DFT results

| Crystal | Symmetry | System | observed | Functional | Volume [Å³ per atom] |
|---|---|---|---|---|---|
| CaPuCl₆ | R3̄ | - | - | r2SCAN+rVV10 | 28.0 |
| IrSF | P3m1 | - | - | HSE06+D3 | 15.8 |
| Na₆MnF₈ | Fm3̄m | - | - | r2SCAN+U | 13.1 |
| MoFe₂B₄ | Immm | - | volume = 8.47 Å³/atom (diffraction) | r²SCAN | 8.3 |
| R-Nb₂O₅ | - | - | volume = 14.64 Å³/atom (diffraction) | HSE06+D3(BJ) | 13.7 |
| Lu7GaTa8O32 | C2 | - | - | r2SCANh | 12.0 |
| Mg2Ni(SeO3)2Cl2 | C2/m | - | - | r2SCAN+U | 14.8 |
| GaAl₇Te₁₂ | Pm | - | - | r2SCAN+rVV10 | 31.8 |
| BiS2 | P21/c | - | - | r2SCAN+rVV10 | 23.6 |
| C₆H₁₈Cl₄MnN₂ | P2₁/c | - | volume = 11.18 Å³/atom (295 K, diffraction) | r2SCAN+rVV10 | 11.0 |
| Ba2LuCu3O6 | P4/mmm | - | volume = 14.55 Å³/atom (diffraction) | r²SCAN | 14.5 |
| CuCoPdO₄ | Imma | - | - | r2SCAN+U | 10.3 |
| Ca₂In | Cmcm | 1.5 GPa | Ca2In (Pnma) at ambient pressure: volume = 32.53 Å³/atom (diffraction) | HSE06 | 31.1 |
| Rb₂Ho₂PaSe₆ | C2/m | - | - | r2SCAN+rVV10 | 32.6 |
| beta-SnS | - | - | SnS (Pnma): volume = 24.19 Å³/atom (diffraction) | vdW-DF-C09 | 23.8 |
| GaAl3P4 | Amm2 | - | - | GFN1-xTB (tight binding) | 21.7 |